Simulation summary

With DFT (PBEsol), we obtain for Sc4InN5 (I4/m) a theoretical energy band gap of 0.90 eV.

Calculations on TiCl3 (P-1, No. 2) with r²SCAN+U+rVV10 yield a second-order elastic constant C45 of -0.1 GPa, a second-order elastic constant C46 of -1.2 GPa and a second-order elastic constant C56 of 0.0 GPa.

With r2SCAN meta-GGA, we obtain for chalcopyrite CuBSe2 an electric field gradient (EFG) Vzz at copper nuclei of 2.82 ×10²¹ V/m², a ηQ(Cu) of 0.00, a Cu NQCC (absolute value) of 15.0 MHz, a highest pure quadrupole resonance frequency of copper of 7.49 MHz, an electric field gradient (EFG) Vzz at boron nuclei of 0.04 ×10²¹ V/m² and a ηQ(B) of 0.00.

With r2SCAN meta-GGA, we obtain for LaYPd4Al2 (P-6m2, No. 187) an intensity reflection coefficient at 450 nm of 38 %, an intensity reflection coefficient at 550 nm of 37 %, an intensity reflection coefficient at 633 nm of 61 % and an intensity reflection coefficient at 650 nm of 65 %.

With DD-PBE0, we obtain for SrYInSnO6 (R3, No. 146) a theoretical energy band gap of 4.72 eV.

With HSE06 on a learned potential's paths, we obtain for V_Al migration in rhombohedral Al4C3 (ion charge: 3, path: the easiest) a migration energy barrier of 0.76 eV.

With DFT (PBEsol), we obtain for Pb substituting for Bi in LaBiAl2O6 (R3) (1 in 4) a net μ_spin per cell of 0.996 Bohr magnetons and a largest local magnetic moment (spin contribution) of 0.160 Bohr magnetons.

Calculations on FeB (P-6m2, No. 187) with HSE06 hybrid DFT yield a volume per atom of 7.8 Å³/atom. Experimentally, FeB (Pnma) has a volume of 8.23 Å³/atom (300 K, diffraction).